At the r2SCAN, of the electrons alone, at long wavelengths level, potassium magnesium phosphate (KMgPO4) (space group Pna2_1) shows a Δn of 0.017 and an optical refractive index of 1.523. At the r2SCAN, of the electrons alone, at long wavelengths level, Rb2Hf3O7 (space group P2/m) shows a Δn of 0.251 and an optical refractive index of 1.819. At the r2SCAN, of the electrons alone, at long wavelengths level, RaSbO3 (space group Fm-3m) shows a Δn of 0.000 and an optical refractive index of 2.466. According to r2SCAN, of the electrons alone, at long wavelengths, TiO2-II (space group Pbcn) has a Δn of 0.242 and an optical refractive index of 2.590. Measurements on TiO2 (anatase, I41/amd) find a refractive index of 2.6 (at 589 nm, single listed index). Measurements on TiO2 (rutile, P42/mnm) find a size of the birefringence of 0.287 (mean value). At the r2SCAN, of the electrons alone, at long wavelengths level, NaPa3O8 (space group I4/mmm) shows a Δn of 0.018 and an optical refractive index of 2.320. At the r2SCAN, of the electrons alone, at long wavelengths level, LiInBr4 (space group I-4) shows a Δn of 0.021 and an optical refractive index of 1.782. According to r2SCAN, of the electrons alone, at long wavelengths, KLiZnSe2 (space group I-4m2) has a Δn of 0.168. According to r2SCAN, of the electrons alone, at long wavelengths, In2O2(C4O4) (space group C2/m) has a Δn of 0.344 and an optical refractive index of 1.952. At the r2SCAN, of the electrons alone, at long wavelengths level, Li2Si7O15 (space group Aem2) shows a Δn of 0.015 and an optical refractive index of 1.501. At the HSE06, of the electrons alone, at long wavelengths level, cubic double perovskite lead magnesium tungstate shows a Δn of 0.000 and an optical refractive index of 2.360. According to r2SCAN, of the electrons alone, at long wavelengths, SmSCl (space group Pmmn) has a Δn of 0.325 and an optical refractive index of 2.094. According to r2SCAN, of the electrons alone, at long wavelengths, zinc-blende silver iodide has a Δn of 0.000 and an optical refractive index of 2.171. Experimentally, AgI (F-43m) has a refractive index of 2.22 (sphalerite, at 589 nm). Experimentally, AgI (iodyrite, P63mc) has a size of the birefringence of 0.01 (single crystal, at 589 nm). According to r2SCAN, of the electrons alone, at long wavelengths, avogadrite (KBF4) (space group Pnma) has a Δn of 0.002 and an optical refractive index of 1.359. Measurements on it find a size of the birefringence of 0.001 and a refractive index of 1.3 (avogadrite, at 589 nm). According to r2SCAN, of the electrons alone, at long wavelengths, RuOsGe3 (space group P-4c2) has a Δn of 0.170 and an optical refractive index of 4.658. At the r2SCAN, of the electrons alone, at long wavelengths level, Na6CdTe4 (space group P-42m) shows a Δn of 0.035 and an optical refractive index of 2.148. According to r2SCAN, of the electrons alone, at long wavelengths, Rb2Te2 (space group P-62m) has a Δn of 0.635 and an optical refractive index of 2.000. At the r2SCAN, of the electrons alone, at long wavelengths level, TlPbBr2Cl (space group Cmcm) shows a Δn of 0.143 and an optical refractive index of 2.170. At the r2SCAN, of the electrons alone, at long wavelengths level, sodium sulphide (Na2S) (space group P6_3mc) shows a Δn of 0.021 and an optical refractive index of 1.877. According to HSE06+D3, of the electrons alone, at long wavelengths, Pb2TeSe (space group R-3m) has a Δn of 0.042 and an optical refractive index of 4.540. According to r2SCAN, of the electrons alone, at long wavelengths, strontium metaborate (SrB2O4) (space group R-3) has a Δn of 0.112 and an optical refractive index of 1.574. When SrB2O4 (Pbcn) is measured, the refractive index is 1.66 (powder, at 589 nm, greatest principal value, grain immersion). At the r2SCAN, of the electrons alone, at long wavelengths level, dolomite-type MgSn(BO3)2 shows a Δn of 0.122 and an optical refractive index of 1.782. According to r2SCAN, of the electrons alone, at long wavelengths, NaLi2F3 (space group P-62m) has a Δn of 0.013 and an optical refractive index of 1.319. According to r2SCAN, of the electrons alone, at long wavelengths, Na2CuP (space group Cmcm) has a Δn of 1.159 and an optical refractive index of 2.987. According to r2SCAN, of the electrons alone, NaScSe2 (space group R-3m) has a Δn of 0.465 and an optical refractive index of 2.517.